First-principles data

In the lab, LiNbO3 (R3c) shows a static permittivity of 28 (single crystal, 298 K, component along modulating field). PBE gives LiNbO₃ (P4mm, tetragonal) a static dielectric constant of 38.0.

HSE06 gives a (112̄0)-oriented surface of InGaAsSb (R3m, rhombohedral) (8.8 Å film) a surface ionization energy of 5.10 eV.

When AlAs (F-43m) is measured, the electron mass is 0.71 m_e (zinc blende, density-of-states). PBE+D3 predicts that AlAs has an electron effective mass of 0.33 m_e.

PET-OMAD-S+D3(BJ) (machine-learned potential) predicts that a sheet of β-ZrNCl (1 layer) has a cleavage energy of 0.45 J/m2.

As measured, FeCl2 (R-3m) has a volume of 21.91 Å³/atom (diffraction). r2SCAN+rVV10 gives FeCl₂ (P2₁/c, monoclinic) a volume of 21.1 Å³/atom.

r²SCAN gives Lu₃PtAu₂In₃ (P6̄2m, hexagonal) a volume of 21.4 Å³/atom.

LDA predicts that HfTaCN (P4/mmm, tetragonal) has a volume of 10.9 Å³/atom.

When NaNCO (R3m) is measured, the volume is 13.93 Å³/atom (diffraction). r²SCAN gives NaNCO (R3m) a volume of 13.8 Å³/atom.